Simulation summary

With DFT (r2SCAN), we obtain for Zn14Ta13S15 (space group P-4m2) an average volume per atom of 18.5 Å^3/atom.
Calculations on Zr27Ti9CN35 (space group Cm) (no spin) with DFT (r2SCAN) yield an average volume per atom of 11.5 Å^3/atom.
With DFT (PBEsol), we obtain for CuCo2 (space group #140) an average volume per atom of 11.3 Å^3/atom.
With DFT (r2SCAN), we obtain for inverse perovskite PbSr3O an average volume per atom of 27.6 Å^3/atom. In the lab, it shows a volume of 27.32 Å³/atom (diffraction).
With PET-OMAD-S (machine-learned potential), we obtain for germanium disulphide (space group #43) (+0.8% [010] uniaxial strain) an average volume per atom of 27.7 Å^3/atom. In experiments on unstrained GeS2 (Fdd2), the volume is 24.82 Å³/atom (diffraction).
Calculations on Cu2ScLuO2Se2 (space group #99) (-1.5% [110] uniaxial strain) with DFT (PBEsol) yield an average volume per atom of 14.8 Å^3/atom.
With Stillinger-Weber (force field), we obtain for Zn2SeTe (space group #8) an average volume per atom of 25.6 Å^3/atom.
Calculations on caesium guanidinate (space group #62) with r²SCAN+rVV10 yield an average volume per atom of 10.9 Å^3/atom.
Calculations on Ni5Ga3Ge2 (space group Cmcm) with DFT (r2SCAN) yield an average volume per atom of 12.8 Å^3/atom.
Calculations on Rh2FeSc3 (space group #123) with PET-OMat-S (machine-learned potential) yield an average volume per atom of 16.3 Å^3/atom.
With DFT (r2SCAN), we obtain for Pd5Ge (space group Cmmm) an average volume per atom of 14.8 Å^3/atom.
With hybrid DFT (HSE06), we obtain for HgNa2SiS3Te (space group #8) an average volume per atom of 25.7 Å^3/atom.